- CuNa₂As (Cmcm): r2SCAN meta-GGA absolute value of eQV_zz/h at the copper nucleus 45.1 MHz, highest ν_NQR(Cu) 22.8 MHz, principal component of the electric field gradient at the arsenic site 0.138 ×10²¹ V/m², As quadrupolar asymmetry parameter η_Q 0.18, absolute value of eQV_zz/h at the arsenic nucleus 1.04 MHz, highest ν_NQR(As) 0.520 MHz
- Pm-3m Ti3AlN(100) on F-43m BN(100), fit 2: r2SCAN+rVV10 (remark: this method failed a lab check: work of separation) work of interfacial separation 4.00 J/m^2
- HfInCuS₃ (Cmcm): r2SCAN meta-GGA electron effective mass 0.70 m_0
- Ga₂Co₂Ge(022̄1) surface (P3̄m1), no spin: r2SCAN meta-GGA surface energy γ 1.53 J/m^2
- rock-salt tin telluride (Fm3̄m): DFT-LDA volume 30.1 Å3/atom [experimental value: volume = 31.11 Å³/atom (diffraction)]
- strontium selenite (P2₁/m), yttrium-on-strontium substitution: r2SCAN with HSE06 band edges (0/+1) thermodynamic transition level above the valence band edge 3.48 eV, (0/+1) thermodynamic transition level below the conduction band edge 1.67 eV
- Ga₂AuRh₄Fe (P4/mmm): DFT (PBEsol) density of electronic states g(E) within roughly 0.2 eV on either side of the Fermi level 0.674 states/eV per atom, electron spin polarization in an energy window around E_F 0.30 %, largest atomic spin magnetic moment 3.064 μB, magneto-crystalline anisotropy energy per atom (positive values indicate an easy axis) 0.083 meV per atom, volumetric magnetocrystalline anisotropy K_mc (positive for easy axis, negative for easy plane) 0.958 MJ/m³, m_L (most magnetic element) 0.064 μB
- Tl₄PoSe₄ (C2/m): r2SCAN+rVV10 volume 29.7 Å3/atom
- In₂Ag₂Te₃S (C2), conduction electrons: HSE06 + spin-orbit coupling maximum power factor per unit relaxation time (PF/τ) at 300 K 1.2 ×10¹⁰ W/(m K² s), maximum power factor per unit relaxation time (PF/τ) at 600 K 3.4 ×10¹⁰ W/(m K² s), maximum power factor per unit relaxation time (PF/τ) at 900 K 6.1 ×10¹⁰ W/(m K² s)
- SnPd₂Mg₂ (P4/mbm), 119Sn Mössbauer spectrum: r2SCAN meta-GGA Sn Mössbauer isomer shift with respect to CaSnO₃ or SnO₂ 1.98 mm/s, quadrupole splitting (QS) at the Sn site -1.28 mm/s, principal component of the electric field gradient at the tin site 15.5 ×10²¹ V/m², Sn quadrupolar asymmetry parameter η_Q 0.00
- Al₆Co₅Ru (Cmmm), nickel-on-cobalt substitution (site 3 of 3), 5% Ni: mBEEF density of electronic states g(E) within roughly 0.4 eV on either side of the Fermi level 0.279 states/eV per atom
- ζ-vanadium pentoxide: r2SCAN meta-GGA b-axis hole mass m_h,b 3.0 m_0, effective hole mass parallel to a 9.4 m_0
- Pu₃AgTl₄S₈ (R3̄m): r2SCAN+rVV10 volume 25.6 Å3/atom
- NiScSi₂ (Immm): r2SCAN meta-GGA imaginary part of the interband dielectric function at 0.5 eV 44, imaginary part of the interband dielectric function at 0.75 eV 29, imaginary part of the interband dielectric function at 1 eV 21, imaginary part of the interband dielectric function at 1.25 eV 22, imaginary part of the interband dielectric function at 1.5 eV 23, imaginary part of the interband dielectric function at 2 eV 19
- zirconia (P2₁/c), Tiᵢ diffusion, monoclinic, 2+ charge state: HSE06 hybrid DFT (remark: If the spin changes on the way, to 2 unpaired electrons, the barrier in HSE06 could be as low as 2.35 eV) migration barrier along [1 0 1] 2.53 eV
- Hg₃Cs₄F₁₀ (I4/mmm): r2SCAN meta-GGA ΔH_f -2.29 eV atom⁻¹
- SnCaCu₂Se₃S (Cm): MS-PBEl (remark: doubtful) harmonic average of the effective mass of holes over crystal directions 0.758 m_0
- amorphous Sr51Si49 oxynitride with 24% N: r2SCAN meta-GGA (remark: a learned potential made the glass) per-atom formation energy -2.666 eV atom⁻¹
- Pt2AuSn4 (R-3m): optB88-vdW density of electronic states g(E) within roughly 0.2 eV on either side of the Fermi level 0.340 states/eV per atom
- 1L-HfSe₂/1L-GaSe: r2SCAN+rVV10 with HSE06 band edges (remark: this method failed a lab check: barrier for holes) valence band lineup (GaSe measured from HfSe₂) -0.479 eV
- strontium titanate (Amm2): r2SCAN meta-GGA electron effective mass 0.62 m_0 [experimental value: SrTiO3 (Pm-3m): electron mass = 1.8 mₑ (roughly, a density-of-states mass, at light doping, below 9 K, from the electronic specific heat, on Nb-doped single crystals)]
- π-yttrium borate: r2SCAN meta-GGA ΔH_f -3.38 eV atom⁻¹
- Nb3WS6 (P6322): r2SCAN meta-GGA elastic shear modulus 81.9 GPa, elastic modulus 199 GPa, Poisson's coefficient ν 0.22, ρ 6.12 g/cm^3, hydrostatic bulk modulus 118 GPa, A_U 0.07
- CrAl₃Zn₂O₈ (R3̄m): r2SCAN+U root mean square atomic displacement (O, ∥ c, 298 K) 0.062 Å, square root of the mean-square displacement (MSD) of O along an axis normal to c at 298 K 0.062 Å
- ThZnLi₂Te₄ (P2/m): HSE06 hybrid DFT theoretical smallest valence-to-conduction band gap at the same k-point 1.300 eV, harmonic average of the effective mass of holes over crystal directions 0.455 m_0
- Ga₄PAsSb₂ (R3m): HISS (remark: doubtful) theoretical smallest valence-to-conduction band gap at the same k-point 0.421 eV
- In₅PtRh₄ (P4/mmm): r2SCAN meta-GGA theoretical E_g 0.00 eV
- Al₃Ga₂O₈(111) surface (C2/m): the study of a molecule's splitting in DFT (r2SCAN, on a path from the gas that only a learned potential relaxed) (remark: on (111)) ΔE‡_diss from NH₃(g) (r²SCAN) 0.00 eV
- cotunnite (lead chloride), hole transport: HSE06 + spin-orbit coupling thermoelectric power at 900 K and a carrier density of 1e+18 cm⁻³ 815 μV/K, thermoelectric power at 900 K and a carrier density of 1e+19 cm⁻³ 617 μV/K, thermoelectric power at 900 K and a carrier density of 1e+20 cm⁻³ 419 μV/K, thermoelectric power at 900 K and a carrier density of 1e+21 cm⁻³ 228 μV/K
- YCuSeS (P3m1): r2SCAN meta-GGA max. EO coefficient r_ij 3.40 pm/V, maximum electro-optic figure of merit n³r 74.9 pm/V, maximum electro-optic figure of merit n³r/ε (ε along the field) 7.11 pm/V
- Cr₂BiCsO₈ (C2/m): HSE06 hybrid DFT theoretical E_g^dir 3.17 eV, theoretical E_gap with SO coupling 2.61 eV, theoretical smallest same-k valence-to-conduction gap with SOC 3.08 eV
- Ge₂S₃Br₂ (P1̄): r2SCAN+rVV10 electron effective mass at 21° from the c axis 0.95 m_0, m_e* at 5° from [111̄] 1.1 m_0, m_e* at 18° from [11̄0] 1.4 m_0